First-principles data

| compound | space group | case | functional | remark | result | measured |
|---|---|---|---|---|---|---|
| glassy InZnO (atomic ratio In:Zn:O = 28.6:14.3:57.1) | - | - | r2SCAN+rVV10 | a learned potential made the glass | dielectric constant (electronic part) 4.51; static dielectric constant ε0 14.6 | - |
| MgPt9Al2 | P4/mmm | - | DFT (r2SCAN) | - | ρλ along the worst axis 11.7 ×10⁻¹⁶ Ω m² | - |
| InScS₃ | P2₁/m | +0.75% uniaxial strain along [010] | HSE06+D3 | - | lowest optical phonon frequency at Γ (imaginary shown as negative) 29.43 cm-1 | - |
| GaNa₆F₁₂ | R3̄ | - | DFT (r2SCAN) | - | average QTAIM atomic volume of Na 8.1 Å³; average QTAIM atomic volume of Ga 6.5 Å³; average QTAIM atomic volume of F 15.8 Å³ | - |
| Sn₇SSe₅Te | R3m | - | PET-OMat-S (machine-learned potential) | without LO-TO splitting | highest optical phonon frequency at Γ 194 cm-1 | - |
| SnSr₂O₄ | P2₁/c | - | PBE0 | - | calculated direct gap Eg,dir 4.817 eV | SnSr2O4 (Cmce): optical gap = 4.6 eV (roughly, at an unstated temperature, by optical absorption) |
| Sc2MgPt2 | Immm | - | DFT (r2SCAN) | - | N(EF) 0.78 per eV per atom | - |
| NiNa₂F₄ | Pbca | - | r2SCAN+U | - | net spin moment 0.00 Bohr magnetons per atom | - |
| NbInSeS | P3m1 | - | DFT (r2SCAN) | - | stiffness matrix element C11 128 GPa; stiffness matrix element C12 38.9 GPa; stiffness matrix element C44 9.7 GPa | - |
| Pt₂Sb | Aea2 | - | DFT (r2SCAN) | - | average QTAIM atomic volume of Pt 19.1 Å³; average QTAIM atomic volume of Sb 18.3 Å³ | - |
| marcasite FeS₂ | - | - | hybrid DFT (HSE06) | - | calculated direct gap Eg,dir 2.800 eV | - |
| Al₄IrCoY₂ | Amm2 | - | DFT (r2SCAN) | - | cell volume per atom 18.4 A^3/atom | - |
| Ti₄K₄OBr₁₂ | C2/m | - | r2SCAN+U+rVV10 | - | cell volume per atom 28.8 A^3/atom | - |
| tetragonal InAgSe₂ | - | temperature: 300 | DFT (r2SCAN) | - | κL along the highest-κ direction at 300 K (r2SCAN, BTE) 0.84 W m⁻¹ K⁻¹; κL (avg., isotopically pure, 300 K, r2SCAN-BTE) 0.83 W m⁻¹ K⁻¹; relative weight of four-phonon processes in the scattering of heat-conducting phonons at 300 K (r2SCAN Boltzmann transport) 40.4 %; phonon mean free path at 50% cumulative lattice thermal conductivity at 300 K (BTE, r2SCAN) 23.8 nm; κ_lat along the a axis at 300 K from the phonon Boltzmann equation in r2SCAN 0.82 W m⁻¹ K⁻¹; phonon thermal conductivity along b at 300 K from r²SCAN Boltzmann transport calculations 0.82 W m⁻¹ K⁻¹ | thermal conductivity = 3 W/(m K) (chalcopyrite, 300 K) |
| Hf4Nb2In3C3 | C2/c | - | DFT (r2SCAN) | - | orbital-resolved DOS at EF for Hf 5d (eV⁻¹ per Hf atom) 0.57; orbital-resolved DOS at EF for Nb 4d (eV⁻¹ per Nb atom) 0.94; orbital-resolved DOS at EF for In 5s (eV⁻¹ per In atom) 0.017; orbital-resolved DOS at EF for In 5p (eV⁻¹ per In atom) 0.12; orbital-resolved DOS at EF for C 2p (eV⁻¹ per C atom) 0.044 | - |
| IrGaSr₂O₆ | P2₁/c | - | DFT (r2SCAN) | - | stiffness matrix element C11 280 GPa; stiffness matrix element C12 118 GPa; stiffness matrix element C13 145 GPa; stiffness matrix element C22 285 GPa; stiffness matrix element C23 113 GPa; stiffness matrix element C33 276 GPa | - |
| La2Cu4GaAl3 | P-4m2 | - | DFT (r2SCAN) | - | plasma energy ħω_p 4.68 eV; square root of the mean-square Fermi velocity 4.73 ×10⁵ m/s; ρλ 11.7 ×10⁻¹⁶ Ω m²; min. plasma freq. 3.94 eV; largest principal value of ωp 5.00 eV; product of resistivity and electron mean free path along the most favourable axis 10.3 ×10⁻¹⁶ Ω m² | - |
| HfBaAs₂ | R3̄m | - | SCAN | doubtful: it includes the strain energy of another functional's geometry | ΔEf -1.19 eV per atom | - |
| WPaTlO₆ | Imma | - | DFT (r2SCAN) | - | calculated spin-orbit-corrected direct band-gap energy 2.40 eV | - |
| AlZnPtSc | F4̄3m | - | DFT (r2SCAN) | - | plasma energy ħω_p 4.33 eV; square root of the mean-square Fermi velocity 5.40 ×10⁵ m/s; ρλ 14.9 ×10⁻¹⁶ Ω m² | - |
| DySmCF₂ | P3m1 | - | DFT (r2SCAN) | - | electron DOS effective mass 1.4 mₑ; electron effective density of states (Nc) at 300 K 4.1e+19 cm⁻³; energy difference between the first and second conduction bands 3.01 eV; hole effective mass mh* 2.5 mₑ; valence-band density-of-states effective mass 9.0 mₑ; Nv at 300 K 6.7e+20 cm⁻³ | - |
| Sb (0001) deposited on rutile-type MgF₂ (110) | - | - | r2SCAN+rVV10 | this method failed a lab check: a work of adhesion's change between two substrates | reversible work per unit area to separate the interface into two free surfaces 0.240 J m-2; effective work of adhesion min(W_sep, 2γ_metal) 0.244 J m-2; θc 101 deg | - |
| V₂Hf(001) slab | I4₁22 | terminated by half a layer of V, with Hf beneath | DFT (r2SCAN) | - | perpendicular relaxation of the outermost vanadium atoms away from the slab's central plane -0.15 Å | - |
| CePbTlBr₆ | P3̄1c | - | r2SCAN+U | - | 5d-projected electron count per Ce site in the occupied bands 1.6; 4f-projected electron count per Ce site in the occupied bands 1.2; centre of gravity of the occupied Ce 4f states with respect to the top of the valence band -0.12 eV; 4p-projected electron count per Br site in the occupied bands 5.4; centre of gravity of the occupied Br 4p states with respect to the top of the valence band -2.27 eV | - |
| RuLa₃Ba | Pmmm | - | DFT (r2SCAN) | - | stiffness matrix element C11 45.1 GPa; stiffness matrix element C12 19.1 GPa; stiffness matrix element C13 9.4 GPa; stiffness matrix element C22 51.4 GPa; stiffness matrix element C23 10.3 GPa; stiffness matrix element C33 25.4 GPa | - |
| Li3LuO3 | R-3 | - | DFT (r2SCAN) | - | shear elastic modulus 68 GPa; modulus of elasticity 165 GPa | - |
| Zn4Be6Ge3Si7N20 | P21 | - | hybrid DFT (HSE06) | - | HSE06 electron DOS mass 0.63 mₑ; Nv*K* (electrons, HSE06) 1; smallest principal electron effective mass (HSE06) 0.40 mₑ; effective mass m* of electrons along the axis of largest mass from the HSE06 hybrid functional 20.62 mₑ; min[E_CB2(k) − E_CB1(k)] for k near the CBM (HSE06) 0.40 eV; assured electron complexity factor (HSE06) 1 | - |
| FeBa₂O₄ | Pnma | - | r2SCAN+U | has imaginary modes | most imaginary phonon frequency -25 cm-1; frequency of the highest phonon mode 744 cm-1; highest LO phonon frequency at Γ 729 cm-1 | - |
| Cu₃PdSc₄ | P4/mmm | - | DFT (r2SCAN) | - | compression modulus 101 GPa | - |
| chalcostibite CuSbS₂ | - | - | DD-r2SCANH | - | calculated direct gap Eg,dir 1.552 eV | smallest direct gap = 1.6 eV (300 K, optical absorption) |
| Mn4FeNi15 | P4/mmm | - | DFT (r2SCAN) | - | ρλ along the worst axis 12.1 ×10⁻¹⁶ Ω m²; degree of transport spin polarisation 62 % | - |
| SrO2 | C2/c | F on O's site | r2SCAN with HSE06 band edges | - | emission FWHM at 300 K for electron capture in charge state 0 0.69 eV | - |